[r2SCAN+rVV10] Li3Ag9Au4Te8 (C2): mean atomic volume = 23.1 Å3/atom
[r2SCAN+rVV10] monoclinic Sr3As2O2Te4 (C2): mean atomic volume = 27.1 Å3/atom
[r2SCAN+rVV10] monoclinic IrI2Cl (C2/m): mean atomic volume = 30.6 Å3/atom
[DFT (PBEsol)] Cs2ICl (P4/mmm): mean atomic volume = 40.5 Å3/atom
[r2SCAN+rVV10] orthorhombic Na2MgTe2 (Ibam): mean atomic volume = 30.5 Å3/atom
[PET-OMAD-S (machine-learned potential)] tetragonal NaFeAs (sodium iron arsenide) (P4/nmm): mean atomic volume = 17.2 Å3/atom
[AM05] cubic RuPtAgGa (F-43m): mean atomic volume = 14.7 Å3/atom
[DFT (r2SCAN)] cubic InPb3 (Pm-3m): mean atomic volume = 30.1 Å3/atom
[rVV10] tetragonal TiNbN2 (P4/mmm), -2% [100] uniaxial strain: mean atomic volume = 10.4 Å3/atom
[r2SCAN+D4] CH4O2Se (P-1): mean atomic volume = 10.2 Å3/atom
[r2SCAN+rVV10] monoclinic Be2GeF6 (C2): mean atomic volume = 12.2 Å3/atom
[r2SCAN+rVV10] cubic CsTl3Cl4 (Im-3m): mean atomic volume = 29.0 Å3/atom
[DFT (PBE)] CsCl-type TiRu, pressurized to 4.5 GPa: mean atomic volume = 14.3 Å3/atom [lab value: TiRu (Pm-3m) at ambient pressure: volume 14.47 Å³/atom (diffraction)]
[r2SCAN0] LiBeF3 (P21/c): mean atomic volume = 9.1 Å3/atom
[r2SCAN+rVV10] hexagonal RbCdAs (P63/mmc): mean atomic volume = 31.4 Å3/atom
[GFN1-xTB (tight binding)] orthorhombic TaW3Se8 (Pmm2), -1.5% biaxial strain parallel to (010): mean atomic volume = 18.1 Å3/atom